DFT results

r2SCAN+rVV10 run on C4H10Cl2N6O4Zn (P21/c) finished: calculated electronic band gap = 5.04 eV
r²SCAN run on calcium copper germanide (CaCuGe) (Pnma) finished: number of 3d electrons per copper atom in filled states = 9.8, band center ε_3d − EF of occupied Cu states = -3.11 eV, number of 4s electrons per germanium atom in filled states = 1.6, band center ε_4s − EF of occupied Ge states = -8.54 eV, number of 4p electrons per germanium atom in filled states = 3.8, band center ε_4p − EF of occupied Ge states = -2.49 eV
r2SCAN+rVV10 run on Ga₂HfBr₄Cl₂ (C2/m) finished: effective electron mass in the b direction = 0.67 m_e, electron eff. mass (8° off the (100) normal) = 1.2 m_e, electron effective mass at 8° from the c axis = 2.8 m_e
CAM-B3LYP run on rubidium tin chloride (Rb₂SnCl₆) (P3̄m1) finished: calculated electronic band gap = 6.76 eV [lab value: Rb2SnCl6 (Fm-3m): optical gap = 4.42 eV (powder, diffuse reflectance)]
r2SCAN with spin–orbit coupling run on Ga4AlSb5 (R3m) finished: valence-band spin splitting Δv = 0.00 meV, CB spin splitting = 2 meV, k-linear conduction-band spin-splitting coefficient = 0.51 eV Å
r²SCAN run on Ca2Pt (R-3m), on the lattice of Ba2Pt finished: calculated electronic band gap = 0.00 eV
r2SCAN+U run on MgNiSnO(PO4)2 (Pnma) finished: m*h,b = 1.3 m_e, a-axis hole mass mh,a = 10 m_e, effective hole mass along the crystallographic c axis = 37 m_e
PBEsol run on ordered Mn₃Si₁.₅Ge₀.₅ (R3m), under 3 GPa finished: a-axis lattice constant = 4.889 Å, c = 17.77 Å, D_calc = 6.588 g/cm³, mean distance to the closest neighbouring atom = 2.410 Å, minimum distance from Si to its nearest neighbors = 2.395 Å, first-shell Si bond distance (max.) = 2.458 Å